{"formula": "Na2Mn(SO4)2·4H2O", "sg": "P21/c", "xc": "r²SCAN+U", "isochoric heat capacity (50 K) [J/(mol K)]": 72, "isochoric heat capacity (100 K) [J/(mol K)]": 168, "isochoric heat capacity (200 K) [J/(mol K)]": 278, "isochoric heat capacity (298 K) [J/(mol K)]": 352, "isochoric heat capacity (600 K) [J/(mol K)]": 468, "isochoric heat capacity (1000 K) [J/(mol K)]": 530}
{"formula": "SmAsO₄", "sg": "I4₁/a", "xc": "r2SCAN", "isochoric heat capacity (50 K) [J/(mol K)]": 16.2, "isochoric heat capacity (100 K) [J/(mol K)]": 46.2, "isochoric heat capacity (200 K) [J/(mol K)]": 87.0, "isochoric heat capacity (298 K) [J/(mol K)]": 109.8, "isochoric heat capacity (600 K) [J/(mol K)]": 136.2, "isochoric heat capacity (1000 K) [J/(mol K)]": 144.6}
{"formula": "AgGaSnS₄", "sg": "I-4", "xc": "r²SCAN+rVV10", "isochoric heat capacity (50 K) [J/(mol K)]": 53.9, "isochoric heat capacity (100 K) [J/(mol K)]": 96.6, "isochoric heat capacity (200 K) [J/(mol K)]": 142.1, "isochoric heat capacity (298 K) [J/(mol K)]": 158.2, "isochoric heat capacity (600 K) [J/(mol K)]": 170.1, "isochoric heat capacity (1000 K) [J/(mol K)]": 172.9}
{"formula": "MoO₃", "sg": "P6₃/m", "xc": "r2SCAN", "isochoric heat capacity (50 K) [J/(mol K)]": 12.8, "isochoric heat capacity (100 K) [J/(mol K)]": 33.2, "isochoric heat capacity (200 K) [J/(mol K)]": 58.4, "isochoric heat capacity (298 K) [J/(mol K)]": 72.0, "isochoric heat capacity (600 K) [J/(mol K)]": 89.6, "isochoric heat capacity (1000 K) [J/(mol K)]": 95.6, "experiment": "MoO3 (Pnma): heat capacity = 75 J/(mol K) (298.15 K, evaluated compilation)"}